Calculated properties

Formula; Symmetry; Method; Result; observed
C₁₂H₁₁BrN₂O; P1̄; r²SCAN+rVV10; "field gradient Vzz (O) -13.9 ×10²¹ V/m²; field gradient's asymmetry (O) 0.43; quadrupole coupling size (O) 8.62 MHz; highest NQR line (O) 2.50 MHz; field gradient Vzz (Br) 73.1 ×10²¹ V/m²; field gradient's asymmetry (Br) 0.09"; -
Nb6MnFe; I4/mmm; DFT-r2SCAN; "field gradient Vzz (Mn) -2.57 ×10²¹ V/m²; field gradient's asymmetry (Mn) 0.00; quadrupole coupling size (Mn) 20.5 MHz; highest NQR line (Mn) 6.16 MHz; field gradient Vzz (Fe) -3.40 ×10²¹ V/m²; field gradient's asymmetry (Fe) 0.00"; -
PuSnOSe₂; P4/nmm; r²SCAN+rVV10; "field gradient Vzz (O) 1.10 ×10²¹ V/m²; field gradient's asymmetry (O) 0.73; quadrupole coupling size (O) 0.682 MHz; highest NQR line (O) 0.189 MHz"; -
ZrRuGa; P6̄2m; DFT-r2SCAN; "field gradient Vzz (Zr) 2.96 ×10²¹ V/m²; field gradient's asymmetry (Zr) 0.59; quadrupole coupling size (Zr) 12.6 MHz; highest NQR line (Zr) 3.56 MHz; field gradient Vzz (Ru) 8.05 ×10²¹ V/m²; field gradient's asymmetry (Ru) 0.00"; -
SrFeF₄; I4/mcm; r²SCAN+U; "field gradient Vzz (Sr) 2.97 ×10²¹ V/m²; field gradient's asymmetry (Sr) 0.00; quadrupole coupling size (Sr) 21.9 MHz; highest NQR line (Sr) 3.65 MHz; field gradient Vzz (Fe) -5.37 ×10²¹ V/m²; field gradient's asymmetry (Fe) 0.64"; -
Rb₃BiF₇; Cm; DFT-r2SCAN; "field gradient Vzz (Bi) 9.28 ×10²¹ V/m²; field gradient's asymmetry (Bi) 0.38; quadrupole coupling size (Bi) 94.7 MHz; highest NQR line (Bi) 15.6 MHz"; -
VNi₂Pt; I4̄m2; DFT-r2SCAN; "field gradient Vzz (V) 0.10 ×10²¹ V/m²; quadrupole coupling size (V) 0.121 MHz; highest NQR line (V) 0.025 MHz"; -
LaYPdAu; Amm2; DFT-r2SCAN; "field gradient Vzz (La) -6.39 ×10²¹ V/m²; quadrupole coupling size (La) 31.8 MHz; highest NQR line (La) 6.77 MHz; field gradient Vzz (Y) 1.05 ×10²¹ V/m²; field gradient's asymmetry (Y) 0.30"; -
Rb2CuAuBr2Cl4; I4/mmm; r²SCAN+rVV10; "field gradient Vzz (Cl) 25.7 ×10²¹ V/m²; field gradient's asymmetry (Cl) 0.04; quadrupole coupling size (Cl) 50.8 MHz; highest NQR line (Cl) 25.4 MHz"; -
Ga₂HfCl₆; P3̄1m; r²SCAN+rVV10; "field gradient Vzz (Ga) 1.23 ×10²¹ V/m²; field gradient's asymmetry (Ga) 0.00; quadrupole coupling size (Ga) 5.08 MHz; highest NQR line (Ga) 2.54 MHz; field gradient Vzz (Hf) 2.58 ×10²¹ V/m²; field gradient's asymmetry (Hf) 0.00"; -
TaPd₂Au₂; C2/m; DFT-r2SCAN; "field gradient Vzz (Ta) 8.33 ×10²¹ V/m²; field gradient's asymmetry (Ta) 0.85; quadrupole coupling size (Ta) 639 MHz; highest NQR line (Ta) 126 MHz; field gradient Vzz (Pd) -4.29 ×10²¹ V/m²; field gradient's asymmetry (Pd) 0.29"; -
spinel Mg₂SiO₄; -; DFT-r2SCAN; "field gradient Vzz (Mg) 1.35 ×10²¹ V/m²; field gradient's asymmetry (Mg) 0.00; quadrupole coupling size (Mg) 6.47 MHz; highest NQR line (Mg) 1.94 MHz; field gradient Vzz (Si) 0.00 ×10²¹ V/m²; field gradient Vzz (O) 8.36 ×10²¹ V/m²"; Mg2SiO4 (Pnma): quadrupole coupling = 4.996 MHz (for Mg, for ²⁵Mg, the larger of two sites' couplings, by nuclear magnetic resonance, on a single crystal)
LaCuTe₂; P2₁/c; r²SCAN+rVV10; "field gradient Vzz (La) -6.53 ×10²¹ V/m²; field gradient's asymmetry (La) 0.16; quadrupole coupling size (La) 32.5 MHz; highest NQR line (La) 6.95 MHz; field gradient Vzz (Cu) 1.09 ×10²¹ V/m²; field gradient's asymmetry (Cu) 0.42"; -
LaY₂Au₂Zn₂Si₄; Immm; DFT-r2SCAN; "field gradient Vzz (La) 1.03 ×10²¹ V/m²; quadrupole coupling size (La) 5.15 MHz; highest NQR line (La) 1.10 MHz; field gradient Vzz (Y) 1.25 ×10²¹ V/m²; field gradient's asymmetry (Y) 0.91"; -
CsInPu₂Cl₈; P2/m; r²SCAN+U; "field gradient Vzz (Cs) -6.31 ×10²¹ V/m²; field gradient's asymmetry (Cs) 0.46; quadrupole coupling size (Cs) 0.523 MHz; highest NQR line (Cs) 0.110 MHz; field gradient Vzz (In) 4.18 ×10²¹ V/m²; field gradient's asymmetry (In) 0.98"; -
Cs₄La₃AcTe₈; R3̄m; r²SCAN+rVV10; "field gradient Vzz (La) 2.15 ×10²¹ V/m²; field gradient's asymmetry (La) 0.29; quadrupole coupling size (La) 10.7 MHz; highest NQR line (La) 2.28 MHz; field gradient Vzz (Ac) 6.08 ×10²¹ V/m²; field gradient's asymmetry (Ac) 0.00"; -
Rb2NaBiF6; Fm-3m; DFT-r2SCAN; "field gradient Vzz (Rb) 0.00 ×10²¹ V/m²; field gradient Vzz (Na) 0.00 ×10²¹ V/m²; field gradient Vzz (Bi) 0.00 ×10²¹ V/m²; field gradient Vzz (F) 3.71 ×10²¹ V/m²; field gradient's asymmetry (F) 0.00"; -
CaMo₂O(PO₄)₂; Pnma; r²SCAN+U; "field gradient Vzz (Ca) 0.99 ×10²¹ V/m²; field gradient's asymmetry (Ca) 0.73; quadrupole coupling size (Ca) 0.977 MHz; highest NQR line (Ca) 0.198 MHz"; -
Ra₂NH; P3̄m1; r²SCAN+rVV10; "field gradient Vzz (Ra) -12.2 ×10²¹ V/m²; field gradient's asymmetry (Ra) 0.00; field gradient Vzz (N) 0.26 ×10²¹ V/m²; field gradient's asymmetry (N) 0.00; quadrupole coupling size (N) 0.130 MHz; highest NQR line (N) 0.097 MHz"; -
CrSb₂; Pnnm; DFT-r2SCAN; "field gradient Vzz (Cr) -2.64 ×10²¹ V/m²; field gradient's asymmetry (Cr) 0.22; quadrupole coupling size (Cr) 9.58 MHz; highest NQR line (Cr) 4.83 MHz; field gradient Vzz (Sb) -28.7 ×10²¹ V/m²; field gradient's asymmetry (Sb) 0.04"; -
C16H13NO; P-1; r²SCAN+rVV10; "field gradient Vzz (O) -12.8 ×10²¹ V/m²; field gradient's asymmetry (O) 0.53; quadrupole coupling size (O) 7.92 MHz; highest NQR line (O) 2.26 MHz; field gradient Vzz (N) -6.25 ×10²¹ V/m²; field gradient's asymmetry (N) 0.31"; -
CaSeO₄·2H₂O; C2/c; r²SCAN+rVV10; "field gradient Vzz (Ca) 2.27 ×10²¹ V/m²; field gradient's asymmetry (Ca) 0.38; quadrupole coupling size (Ca) 2.24 MHz; highest NQR line (Ca) 0.472 MHz; field gradient Vzz (Se) 0.53 ×10²¹ V/m²; field gradient's asymmetry (Se) 0.09"; -
C₁₈H₁₂Lu₂O₁₄; P1̄; r²SCAN+rVV10; "field gradient Vzz (Lu) -8.25 ×10²¹ V/m²; field gradient's asymmetry (Lu) 0.60; quadrupole coupling size (Lu) 696 MHz; highest NQR line (Lu) 144 MHz"; -
Tl6I5Br; C2/m; r²SCAN+rVV10; "field gradient Vzz (Br) -0.56 ×10²¹ V/m²; field gradient's asymmetry (Br) 0.94; quadrupole coupling size (Br) 4.17 MHz; highest NQR line (Br) 2.37 MHz"; -
C₁₀H₁₂N₂O₃S; P1̄; r²SCAN+rVV10; "field gradient Vzz (S) -21.1 ×10²¹ V/m²; field gradient's asymmetry (S) 0.92; quadrupole coupling size (S) 35.5 MHz; highest NQR line (S) 20.1 MHz"; -
PdTe₂O₅; C2/c; r²SCAN+rVV10; "field gradient Vzz (Te) -49.8 ×10²¹ V/m²; field gradient's asymmetry (Te) 0.28"; -
Mg2SBr2; R-3m; r²SCAN+rVV10; "field gradient Vzz (Mg) 0.045 ×10²¹ V/m²; field gradient's asymmetry (Mg) 0.01; quadrupole coupling size (Mg) 0.217 MHz; highest NQR line (Mg) 0.065 MHz; field gradient Vzz (S) -1.36 ×10²¹ V/m²; field gradient's asymmetry (S) 0.00"; -
SrPt₂SnSb; P4/nmm; DFT-r2SCAN; "field gradient Vzz (Sb) 1.55 ×10²¹ V/m²; field gradient's asymmetry (Sb) 0.00; quadrupole coupling size (Sb) 20.4 MHz; highest NQR line (Sb) 6.11 MHz"; -
NbAu3; P4/mmm; DFT-r2SCAN; "field gradient Vzz (Nb) 2.27 ×10²¹ V/m²; field gradient's asymmetry (Nb) 0.00; quadrupole coupling size (Nb) 17.5 MHz; highest NQR line (Nb) 2.92 MHz"; -
YAlGe; Cmcm; DFT-r2SCAN; "field gradient Vzz (Y) 1.07 ×10²¹ V/m²; field gradient's asymmetry (Y) 0.23; field gradient Vzz (Al) -2.12 ×10²¹ V/m²; field gradient's asymmetry (Al) 0.29; quadrupole coupling size (Al) 7.50 MHz; highest NQR line (Al) 2.22 MHz"; -
Mg₂Ir₃Si; Cmmm; DFT-r2SCAN; "field gradient Vzz (Mg) 0.49 ×10²¹ V/m²; field gradient's asymmetry (Mg) 0.14; quadrupole coupling size (Mg) 2.38 MHz; highest NQR line (Mg) 0.711 MHz; field gradient Vzz (Si) -2.89 ×10²¹ V/m²"; -
C₈H₉NO₂; P2₁/c; r²SCAN+rVV10; "field gradient Vzz (N) -9.97 ×10²¹ V/m²; field gradient's asymmetry (N) 0.86; quadrupole coupling size (N) 4.93 MHz; highest NQR line (N) 4.76 MHz"; -